DFT results

When AlCTi$_{2}$V (P4/mmm) is calculated with DFT-r2SCAN, the plasma frequency is 1.24 eV, the root-mean-square Fermi velocity is 1.89 ×10⁵ m/s, the product of resistivity and mean free path is 65.8 ×10⁻¹⁶ Ω m², the lowest Drude plasma frequency is 1.06 eV, the maximum plasma frequency is 1.54 eV and the figure of merit ρλ along the optimal transport axis is 39.5 ×10⁻¹⁶ Ω m².
When n-type conduction in AgAlF$_{6}$Zn (P-31c) is calculated with HSE06 + spin-orbit coupling, the S (600 K, doping 1e+18 cm⁻³) is -502 uV/K, the S (600 K, doping 1e+19 cm⁻³) is -306 uV/K and the S (600 K, doping 1e+20 cm⁻³) is -133 uV/K.
When GaMgSn$_{2}$Sr (I-4m2) is calculated with DFT-r2SCAN, the avg. Bader vol. (Sr) is 21.7 Å³, the avg. Bader vol. (Mg) is 7.6 Å³, the avg. Bader vol. (Ga) is 26.5 Å³ and the avg. Bader vol. (Sn) is 40.1 Å³.
We ran DFT-r2SCAN on Bi$_{3}$InO$_{6}$ (R-3) and found that its conduction-band effective mass is 1.20 mₑ.
We ran r2SCAN+rVV10 on BiO$_{7}$Sr$_{4}$ (P2$_{1}$) and found that its E$_{f}$ is -2.40 eV/atom.
We ran DFT-r2SCAN on K3AgPb2O6 (C2/m) and found that its nearest-neighbour Pb–O distance is 2.22 Å, its nearest-neighbour Ag–O distance is 2.46 Å and its nearest-neighbour K–O distance is 2.59 Å.
When HgMo$_{6}$S$_{8}$ Chevrel phase is calculated with DFT-r2SCAN, the elastic tensor component C$_{15}$ is 3.2 GPa.
We ran PET-OMat-S (machine-learned potential) on the (100) surface plane of AuCuInPt (I-4m2) (9.9-Å-thick slab) and found that its surface energy per unit area is 1.07 J m-2.
We ran r2SCAN shifted to the HSE06 gap on AgCs$_{3}$F$_{6}$ (I4/mmm) and found that its long-wavelength limit of the optical refractive index n$_{∞}$ is 1.61, its ε$_{∞}$ is 2.60, its index of refraction at 589 nm is 1.67, its static electronic birefringence is 0.172, its birefringence Δn at 589 nm is 0.239 and its direct absorption edge (α = 1 μm⁻¹) is 2.35 eV.
When Co$_{2}$Ir$_{3}$Ti$_{3}$ (P-62m) (-3.6% strain along [0001], no Poisson relaxation) is calculated with DFT-PBEsol, the frequency of the lowest Γ-point optical mode (negative values denote imaginary frequencies) is 90.64 cm⁻¹.
When In$_{0.125}$Al$_{0.625}$Ga$_{0.25}$N/GaN, coherently strained to (10−10)-oriented GaN is calculated with HSE06 + spin-orbit coupling (remark: this method failed a lab check: barrier for holes), the valence band offset ΔE$_{v}$ (positive if lower in the second layer) is -0.242 eV.
We ran PET-OMat-S (machine-learned potential) on AlGaN$_{5}$Y$_{3}$ (R3m) and found that its E$_{f}$ is -1.13 eV/atom.
When a lanthanum atom occupying a strontium lattice site in PSbSr$_{2}$Zn (P2$_{1}$/m) (Wyckoff position 2e (0.23, 0.25, 0.97), at the chemical potential limit most favorable to the defect) is calculated with r2SCAN+rVV10 with HSE06 band edges, the defect formation energy ΔH$_{D}$,q (q = +1, E$_{F}$ = E$_{V}$) is 0.01 eV and the defect formation energy ΔH$_{D}$,q (q = 0, E$_{F}$ = E$_{V}$) is 0.81 eV.
We ran r2SCANh on CsO$_{3}$V (Pbcm) and found that its calculated band gap E$_{g}$ is 4.45 eV. In experiments on CsO3V (Pbcm), the band gap is 3.1 eV (powder, 295 K, diffuse reflectance).
When FLa$_{3}$O$_{12}$Se$_{4}$ (P6$_{3}$mc) is calculated with DFT-r2SCAN (remark: has imaginary modes), the ε(0) is 7.8.
When cubic PbS (100) on matlockite-type PbBrF (001), coincidence cell 2 is calculated with r2SCAN+rVV10, the work of separation W$_{sep}$ is 0.265 J m-2, the shortest distance across the interface is 3.42 Å and the interface dipole potential is 0.0745 eV.
We ran r2SCAN+rVV10 on Co$_{2}$PtSe$_{6}$ (C2/m) and found that its overall nucleus-to-nucleus thickness of the 2D sheet is 2.85 Å, its basal spacing of the crystal is 5.55 Å and its d$_{min}$ (interlayer, atom to atom) is 3.42 Å.
When AuLuNi$_{4}$ (F-43m) is calculated with DFT-r2SCAN, the shear modulus G is 79.1 GPa, the elastic modulus (E) is 206 GPa, the ν is 0.30, the mass per unit volume is 12.5 g cm⁻³, the bulk modulus (K) is 171 GPa and the A^U is 0.04.
When NiAs-type NbS (P6$_{3}$/mmc) (+3% biaxial (10-10) strain at constant perpendicular cell length) is calculated with DFT (LDA), the frequency of the lowest Γ-point optical mode (negative values denote imaginary frequencies) is 124.0 cm⁻¹.
We ran DFT-r2SCAN on hcp Ag (P6$_{3}$/mmc) ([0001]–[11-20] shear strain: +6.75%) and found that its frequency of the lowest Γ-point optical mode (negative values denote imaginary frequencies) is 57.88 cm⁻¹.
When the (211) surface plane of CaIn$_{4}$Ir (Pmma) (outermost layer IrIn, subsurface Ca) is calculated with DFT-r2SCAN, the mean of the two principal surface stresses (tension positive) is 1.3 N/m.
We ran DFT-r2SCAN on AlAsN$_{2}$Ti$_{4}$ (P-6m2) and found that its interband ε$_{2}$ averaged over 800–2500 nm is 38.
When neutral interstitial oxygen in Cu$_{4}$LaP$_{3}$ (P4/mmm) (pure-element reservoirs, 32-atom supercell) is calculated with DFT-HSE06 (remark: doubtful: it includes the strain energy of another functional's geometry), the formation energy E$_{f}$ is -1.35 eV.
When langasite-type Ga$_{3}$O$_{14}$Si$_{2}$Sr$_{3}$Ta is calculated with DFT-r2SCAN, the E$_{f}$ is -2.92 eV/atom.